PtAg2Se in Cmcm by r²SCAN -> mass density 10.82 g/cc, ΔE vs. competing phases 98 meV per atom, E_coh per atom 3.59 eV per atom, D(EF) 0.14 per eV per atom
glassy Te35Sb34Ge31 by r2SCAN+rVV10 (remark: a learned potential made the glass) -> ρ 5.766 g/cc, tensile modulus 32.059 GPa, ⟨CN⟩ 3.043, mean bond distance 2.740 Å, ΔEf 0.083 eV per atom
Fe5Si2B in I4/mcm, tetragonal by r²SCAN -> mass density 6.87 g/cc, ΔE vs. competing phases 45 meV per atom, E_coh per atom 5.08 eV per atom, D(EF) 0.69 per eV per atom
glassy Te58Ge36Sb6 by a learned potential -> ρ 5.559 g/cc, number of atoms per unit volume 31.154 atoms/nm³, ⟨r⟩ 3.041
MnRuAs (manganese ruthenium arsenide) in P-62m, hexagonal by r²SCAN -> mass density 8.66 g/cc, ΔE vs. competing phases -73 meV per atom, E_coh per atom 4.52 eV per atom, D(EF) 0.20 per eV per atom
Cu2AlBS4 in I-4, tetragonal by r²SCAN -> mass density 3.77 g/cc, ΔE vs. competing phases 12 meV per atom, E_coh per atom 4.37 eV per atom
Sb in Im-3m by r²SCAN -> mass density 7.527 g/cc, mean NN distance 3.268 Å, lattice parameter a 3.773 Å, ⟨dNN⟩ (Sb site, 8-fold coordination) 3.268 Å; vs experiment: Sb (antimony, A7 (arsenic type), R-3m): density = 6.7 g/cm³
Mg3MnFe2Pt6 intermetallic in Cmmm, orthorhombic by r²SCAN (remark: not the ground state) -> mass density 13.02 g/cc, mean NN distance 2.680 Å, lattice parameter a 4.110 Å, b-axis length 12.31 Å, lattice parameter c 7.105 Å, average distance from Fe to its 12 nearest neighbors 2.740 Å
CaGaTaO5 (calcium gallium tantalum oxide) in C2/c, monoclinic by r²SCAN -> mass density 5.94 g/cc
glassy Nb2O5-ZrO2-TiO2-HfO2 (40.8 mol% Nb2O5, 9.9 mol% TiO2 and 7 mol% HfO2, balance ZrO2) by r2SCAN+rVV10 (remark: a learned potential made the glass) -> ρ 4.882 g/cc, tensile modulus 89.633 GPa, average cation coordination number 5.930, mean bond distance 2.019 Å, ΔEf -3.132 eV per atom
Sc2Se3 in Immm by r2SCAN+rVV10 -> mass density 4.51 g/cc, E_coh per atom 5.25 eV per atom; vs experiment: Sc2Se3 (Fddd): cohesive energy = 4.91 eV per atom (heats of formation); Sc2Se3 (Sc2S3 type, orthorhombic, Fddd): density = 4.55 g/cm³ (298 K)
TlPb2BiSe4 in R-3m by HSE06+D3 -> mass density 8.36 g/cc, ΔE vs. competing phases 23 meV per atom
Sr2CuO3 (strontium copper oxide) in Immm, orthorhombic by r²SCAN -> mass density 5.486 g/cc, mean NN distance 2.133 Å, lattice parameter a 3.510 Å, b-axis length 3.929 Å, lattice parameter c 12.59 Å, average distance from Sr to its 7 nearest neighbors 2.593 Å; vs experiment: a = 3.496 Å (X-ray powder diffraction, on the paper's own axes)
YThFe2B2 (yttrium thorium iron boride) in P4mm, tetragonal by r²SCAN -> mass density 7.56 g/cc, E_coh per atom 5.56 eV per atom, D(EF) 0.464 per eV per atom
Li2Mg2Rh2B in I4/mmm by r²SCAN -> mass density 4.09 g/cc, E_coh per atom 3.60 eV per atom, D(EF) 0.262 per eV per atom
Ca7Pd8InTe8O48 in P1 by r2SCANh -> mass density 5.53 g/cc, ΔE vs. competing phases 14 meV per atom